{"compound": "hexagonal KAs4O6N3", "space_group": "#191", "system": "positive charge carriers (holes)", "method": "HSE06+SOC", "thermopower at 600 K for a doping level of 1e+18 cm⁻³ [μV K⁻¹]": 745, "thermopower at 600 K for a doping level of 1e+19 cm⁻³ [μV K⁻¹]": 546, "thermopower at 600 K for a doping level of 1e+20 cm⁻³ [μV K⁻¹]": 348, "thermopower at 600 K for a doping level of 1e+21 cm⁻³ [μV K⁻¹]": 149}
{"compound": "TiTa2NbC4", "space_group": "P4/mmm", "system": "neutral Nb-on-Ti antisite, 32-atom cell", "method": "DFT-r2SCAN", "DOS within ~0.4 eV of E_F [states/eV per atom]": 0.312}
{"compound": "cubic GaLi3", "space_group": "#225", "system": "biaxial ε_∥ = -1.2%, (110) plane", "method": "HSEsol", "volume [A^3/atom]": 15.4}
{"compound": "triclinic Ti3La4O12", "space_group": "#2", "method": "DFT-r2SCAN", "per-atom electron population of the occupied La(5d) states": 1.1, "mean energy of the filled lanthanum 5d states measured from the valence band edge [eV]": -2.50, "per-atom electron population of the occupied La(4f) states": 0.2, "mean energy of the filled lanthanum 4f states measured from the valence band edge [eV]": -1.51, "per-atom electron population of the occupied Ti(3d) states": 1.9, "mean energy of the filled titanium 3d states measured from the valence band edge [eV]": -3.05}
{"compound": "A15 niobium-germanium(100) surface", "system": "top layer half a plane of Nb, then Nb2Ge", "method": "DFT-r2SCAN", "direction-averaged surface stress (tensile positive) [N/m]": 2.6}
{"compound": "tetragonal ordered BeTe0.6Se0.4", "space_group": "#119", "system": "electron carriers", "method": "r²SCAN+SOC", "thermopower at 300 K for a doping level of 1e+18 cm⁻³ [μV K⁻¹]": -440, "thermopower at 300 K for a doping level of 1e+19 cm⁻³ [μV K⁻¹]": -247, "thermopower at 300 K for a doping level of 1e+20 cm⁻³ [μV K⁻¹]": -99, "thermopower at 300 K for a doping level of 1e+21 cm⁻³ [μV K⁻¹]": -30}
{"compound": "rhombohedral RuY7I12", "space_group": "#148", "method": "r²SCAN+rVV10", "nearest-neighbour Y–Ru distance [Å]": 2.67, "nearest-neighbour Y–I distance [Å]": 3.03}
{"compound": "BaRhIr2Ga4", "space_group": "R-3m", "method": "DFT-r2SCAN", "principal component of the electric field gradient at the barium site [×10²¹ V/m²]": -7.67, "asymmetry parameter of the electric field gradient at Ba": 0.00, "Ba quadrupolar coupling magnitude [MHz]": 43.8, "highest pure quadrupole resonance frequency of barium [MHz]": 21.9, "principal component of the electric field gradient at the rhodium site [×10²¹ V/m²]": -2.12, "asymmetry parameter of the electric field gradient at Rh": 0.00}
{"compound": "KVOF3", "space_group": "Pnma", "system": "at 300 K", "method": "r²SCAN+U", "median free path of the heat carriers [nm]": 5.9, "thermal-conductivity-weighted median phonon group velocity [km s⁻¹]": 2.4, "median lifetime of the phonons responsible for heat conduction [ps]": 2.4}
{"compound": "monoclinic Cu2PtPdO4", "space_group": "#10", "system": "-3% strain applied along the [001] axis", "method": "BEEF-vdW", "DOS within ~0.2 eV of E_F [states/eV per atom]": 0.739, "applied uniaxial stress (σ > 0 for tension) [GPa]": -6.741}
{"compound": "trigonal CdB2C8N8", "space_group": "#164", "method": "PET-MAD-S 1.6+D3(BJ) (machine-learned potential)", "lowest q = 0 optical phonon frequency ν_opt (minus sign if imaginary) [cm⁻¹]": 43.90}
{"compound": "monoclinic iridium(III) bromide (IrBr3)", "space_group": "#12", "system": "electron carriers", "method": "r²SCAN+SOC", "thermopower at 900 K for a doping level of 1e+18 cm⁻³ [μV K⁻¹]": -823, "thermopower at 900 K for a doping level of 1e+19 cm⁻³ [μV K⁻¹]": -625, "thermopower at 900 K for a doping level of 1e+20 cm⁻³ [μV K⁻¹]": -427, "thermopower at 900 K for a doping level of 1e+21 cm⁻³ [μV K⁻¹]": -232}
{"compound": "MgAgAs-type PdErSb", "system": "Au_Pd defect, 1 out of 8", "method": "DFT-r2SCAN", "DOS within ~0.4 eV of E_F [states/eV per atom]": 1.326, "spin polarisation in the vicinity of the Fermi level [%]": -95.94, "total spin magnetic moment of the cell [Bohr magnetons]": 22.89, "maximum local spin moment [Bohr magnetons]": 2.863}
{"compound": "CdSn4Se5", "space_group": "I4/m", "method": "DFT-r2SCAN", "Hill-averaged shear modulus G_H [GPa]": 23.68, "Young's modulus E in the Hill approximation [GPa]": 61.08, "Poisson's ratio (Voigt–Reuss–Hill average)": 0.290, "speed of sound (longitudinal, polycrystalline) [km s⁻¹]": 3.614, "S-wave velocity of the polycrystalline material [km s⁻¹]": 1.966, "Debye temperature from elastic wave velocities [K]": 218.7}
{"compound": "Ca3PbCl8", "space_group": "R-3m", "method": "r²SCAN shifted to the HSE06 gap+SOC", "refractive index n (λ → ∞)": 1.79, "ε_∞": 3.21, "real part of the complex refractive index at 589 nm": 1.83, "birefringence Δn at long wavelengths": 0.073, "birefringence Δn at 589 nm": 0.080, "Abbe coefficient": 28}
{"compound": "rhombohedral KGeAs", "space_group": "#160", "method": "DFT-PBEsol", "elastic tensor component C13 [GPa]": 15.20, "elastic tensor component C33 [GPa]": 61.31, "elastic tensor component C44 [GPa]": 19.48, "Poisson's ratio (Voigt–Reuss–Hill average)": 0.227, "speed of sound (longitudinal, polycrystalline) [km s⁻¹]": 4.107, "S-wave velocity of the polycrystalline material [km s⁻¹]": 2.441}
{"compound": "triclinic Ti5Ge", "space_group": "#2", "method": "DFT-r2SCAN", "volume [A^3/atom]": 16.9}
{"compound": "monoclinic ordered Cs0.5K0.5PtO2", "space_group": "#6", "method": "DFT-PBEsol", "remark": "doubtful: it relaxed to a cell whose proportions differ from the given one's by over 8%", "DOS within ~0.4 eV of E_F [states/eV per atom]": 0.545}
{"compound": "monoclinic Mg2AgK3Cl9", "space_group": "#12", "method": "DFT-HSE06", "calculated smallest direct gap [eV]": 0.96}
{"compound": "orthorhombic AlMnBiO5", "space_group": "#55", "method": "r²SCAN+U", "electron effective mass m_e* along the b direction [m₀]": 3.1, "electron effective mass along the a axis [m₀]": 3.4, "electron mass parallel to the c-axis [m₀]": 3.7}
{"compound": "tetragonal InAu2Sc", "space_group": "#123", "method": "DFT-r2SCAN", "unscreened free-electron (Drude) plasma energy [eV]": 5.59, "smallest eigenvalue of the unscreened plasma frequency tensor [eV]": 5.14, "lowest plasmon energy [eV]": 11.79, "plasmonic quality factor −ε_1/ε_2 at 633 nm": 0.49, "solar energy absorption of an opaque layer [%]": 34, "VLT (10 nm film) [%]": 29}
{"compound": "orthorhombic CuBiSF2", "space_group": "#63", "method": "DFT-r2SCAN", "density of states effective mass for electrons [m₀]": 0.50, "effective density of states for electrons at T = 300 K [cm⁻³]": 8.8e+18, "energy offset of the second conduction band from the first [eV]": 0.23, "effective mass of a hole (m*_h) [m₀]": 1.1, "hole density-of-states effective mass [m₀]": 1.3, "valence-band effective DOS at 300 K [cm⁻³]": 3.7e+19}
{"compound": "cubic Y2O3", "space_group": "Ia-3", "system": "Si on Y's site next to a vacancy of O", "method": "DFT-HSE06", "remark": "some electrons of Si_Y(-2) may be the host's own", "pairing energy (Fermi energy at the conduction band edge, positive = bound) [eV]": 1.58}
{"compound": "rhombohedral VHSe2", "space_group": "#160", "method": "r²SCAN+rVV10", "volume [A^3/atom]": 15.1}
{"compound": "tetragonal Ag2Sc", "space_group": "#139", "method": "DFT-r2SCAN", "maximum ρλ over the transport axes [×10⁻¹⁶ Ω m²]": 17.4}
{"compound": "Ru(0001)/tetragonal zirconia-type HfO2(001)", "method": "r²SCAN+rVV10 with HSE06 band edges", "barrier height Φ_Bn [eV]": 2.23}
{"compound": "Ge3As2O9", "space_group": "P63/m", "method": "DFT-r2SCAN", "elastic shear modulus [GPa]": 23, "Young modulus [GPa]": 53}
{"compound": "tetragonal Pt5MnAs", "space_group": "#123", "method": "r²SCAN+SOC", "magnetocrystalline anisotropy energy per unit volume [MJ/m³]": -1.66, "MCA energy [meV per magnetic atom]": -1.1, "spin contribution to the magnetization [T]": 0.50, "observed": "saturation moment per atom = 0.5059 μB (tetragonal MgPt5As-type, powder, 1.8 K, field-dependent magnetisation)"}
{"compound": "monoclinic Te2SeSO8", "space_group": "#8", "system": "+0.5% strain applied along the [010] axis", "method": "MN15", "calculated E_gap [eV]": 6.01}
{"compound": "orthorhombic ordered Ga0.5Al0.5P0.5As0.5", "space_group": "#25", "system": "Te_As defect, doped with 10% tellurium", "method": "DFT-r2SCAN", "unit-cell parameter a [Å]": 3.948, "b [Å]": 3.946, "cell parameter along the c axis [Å]": 5.612, "mean distance between the dopant and its 4 nearest neighbours [Å]": 2.673, "relative variation of the volume per atom [%]": 1.419}
{"compound": "tetragonal InNi2Nd2", "space_group": "#127", "method": "DFT-r2SCAN", "maximum ρλ over the transport axes [×10⁻¹⁶ Ω m²]": 19.3}
{"compound": "NH3BH3", "space_group": "Cmc21", "method": "r²SCAN+SOC", "spin-splitting energy ΔE (VB) [meV]": 0.00, "energy separation of the spin-split conduction bands [meV]": 0.00}